Computed values

Th2CH3 (P-3m1) by linear response in PBEsol => EPC constant λ 0.61
tetragonal rutile SnO₂, +0.5% strain applied along the [001] axis by PBEsol => a-axis lattice constant 4.764 Å, length of lattice vector c 3.233 Å, ρ_calc 6.821 g/cm3, mean nearest-neighbour distance 2.065 Å, shortest O–neighbor distance in the first coordination shell 2.065 Å, maximum first-shell O–neighbour separation r_max 2.077 Å [experimental value: unstrained SnO2 (cassiterite, P42/mnm): density 6.99 g/cm³ (gem-quality mineral); unstrained SnO2 (rutile, P42/mnm): a = 4.737, c = 3.186 Å (298 K)]
α-AlH₃ by PBEsol => bulk elastic modulus 40 GPa [experimental value: bulk modulus 40 GPa]
NbVSi (P3m1) by AM05 (remark: doubtful: it includes the strain energy of another functional's geometry) => formation enthalpy 0.03 eV atom⁻¹
CrNa₃Cl₅ (Cmmm) by r2SCAN+U+rVV10 => formation enthalpy -1.75 eV atom⁻¹
Mo₂TaS₆ (Cm) by PBE with spin-orbit coupling => PBE-calculated average band spin splitting at the Fermi energy 121 meV
inverse spinel Al₂NiO₄ (Imma) by r2SCAN+U => ρ_calc 4.51 g/cm3, formation energy with respect to competing phases 20 meV per atom [experimental value: Al2NiO4 (Fd-3m): density 4.45 g/cm³ (293 K)]
NbMoRuC (P-6m2) by PBEsol => density of states within about 0.2 eV of the Fermi energy 0.588 states/eV per atom, shear modulus (VRH average) 120.0 GPa, E_VRH 314.7 GPa, single-crystal elastic constant C11 466.5 GPa, single-crystal elastic constant C12 162.9 GPa, single-crystal elastic constant C13 186.3 GPa
ZrS (P4/nmm), -2.25% equibiaxial strain in (001) by LDA => a-axis lattice constant 3.480 Å, ρ_calc 6.134 g/cm3 [experimental value: unstrained ZrS (P4/nmm): a = 3.55, c = 6.31 Å (diffraction)]
ordered Rb₀.₅Na₀.₅Br (R3̄m) by r2SCAN => formation enthalpy -1.87 eV atom⁻¹
ordered Mg₁.₂₅Hg₀.₇₅F₃ (P3̄1m) by r2SCAN => magnetic moment per atom 0.00 μB per atom
RhReTi₂ (Pm3̄m) by r2SCAN => average volume per atom 14.8 Å³ per atom
3C-GaP by AM05 => average volume per atom 20.1 Å³ per atom [experimental value: volume 20.24 Å³/atom (diffraction)]
ScMgPdAl (F-43m) by r2SCAN => minimum over directions of the r2SCAN phonon-limited resistivity ρ at 300 K 33.58 micro-ohm cm, ρ_max/ρ_min over crystal directions in r2SCAN 1, Ziman resistivity ρ_e-ph at T = 77 K (r²SCAN) 4.80 micro-ohm cm, phonon-limited (1/ρ)(dρ/dT) at T = 300 K from r2SCAN 0.38 % per K, r2SCAN Drude scattering time τ at 300 K 39.8 fs, plasma energy ħω_p (r2SCAN) 1.91 eV
RhAuO₂ (R3̄m) by r2SCAN+rVV10 => formation enthalpy -0.68 eV atom⁻¹
scheelite-type WSrO₄ by r2SCAN => average volume per atom 14.7 Å³ per atom